Calculated properties

Task: estimate the DFT (r2SCAN) result for η-Mo3Mn3C.
Answer: volume per atom 12.9 Å³ per atom

Q: What does DFT (r2SCAN) give for NaLi2BO3 (P21/c, no. 14)?
A: The volume per atom is 9.6 Å³ per atom.
When NaLi2BO3 (P21/c) is measured, the volume is 9.78 Å³/atom (diffraction).

Q: What does DFT (r2SCAN) give for HfTa3Fe8 (R3m, no. 160)?
A: The volume per atom is 13.7 Å³ per atom.

Task: estimate the SevenNet-0 (machine-learned potential) result for Ag2ZnGeS2Se2 (Fmm2, no. 42).
Answer: volume per atom 23.9 Å³ per atom